Computed values

Crystal	Symmetry	Functional	Result	experiment
alpha-MgCl2	R-3m	r2SCAN+rVV10	theoretical density 2.39 g/cc; energy relative to the most stable decomposition products -1062 meV atom⁻¹	density = 2.32 g/cm³ (rhombohedral)
CsAl(OH)4	P4/n	DFT-PBE	theoretical density 2.77 g/cc; energy relative to the most stable decomposition products -7 meV atom⁻¹; atomization energy per atom 4.22 eV/atom	-
B2 AuY	Pm-3m	DFT-PBEsol	theoretical density 10.59 g/cc; mean nearest-neighbor separation 3.076 Å; cell length a 3.552 Å; ⟨d⟩ from the Au site to its 8 NNs 3.076 Å	a = 3.559 Å (diffraction)
Gd2Al7	Imma	DFT-r2SCAN	theoretical density 4.84 g/cc; energy relative to the most stable decomposition products 22 meV atom⁻¹; atomization energy per atom 4.07 eV/atom; Fermi-level density of states 0.28 per eV per atom	-
trigonal TlLuZr3S8	P-3m1	r2SCAN+rVV10	theoretical density 4.15 g/cc; energy relative to the most stable decomposition products 33 meV atom⁻¹; atomization energy per atom 5.54 eV/atom	-
ThAuSn	P63/mmc	DFT-r2SCAN	theoretical density 11.95 g/cc; energy relative to the most stable decomposition products 65 meV atom⁻¹; atomization energy per atom 4.89 eV/atom; Fermi-level density of states 0.64 per eV per atom	-
monoclinic Ag2V2F15	P2/m	r2SCAN+U	theoretical density 2.72 g/cc; energy relative to the most stable decomposition products 73 meV atom⁻¹; Fermi-level density of states 0.09 per eV per atom	-
Ac2NiTiO6	R-3	DFT-r2SCAN	theoretical density 8.67 g/cc; energy relative to the most stable decomposition products -52 meV atom⁻¹; atomization energy per atom 6.55 eV/atom	-
monoclinic Rb2MoO2S2	C2/c	r2SCAN+rVV10	theoretical density 3.51 g/cc; energy relative to the most stable decomposition products -10 meV atom⁻¹; atomization energy per atom 4.52 eV/atom	-
monoclinic Li2ReCl6	C2/m	r2SCAN+rVV10	theoretical density 3.51 g/cc; energy relative to the most stable decomposition products 90 meV atom⁻¹; atomization energy per atom 3.48 eV/atom	-
orthorhombic LuRhGe2	Pnma	DFT-r2SCAN	theoretical density 10.11 g/cc; energy relative to the most stable decomposition products 29 meV atom⁻¹; atomization energy per atom 5.17 eV/atom; Fermi-level density of states 0.17 per eV per atom	-
rhombohedral Cs2LaBiS4	R-3m	r2SCAN+rVV10	theoretical density 4.93 g/cc; energy relative to the most stable decomposition products 5 meV atom⁻¹; atomization energy per atom 4.14 eV/atom	-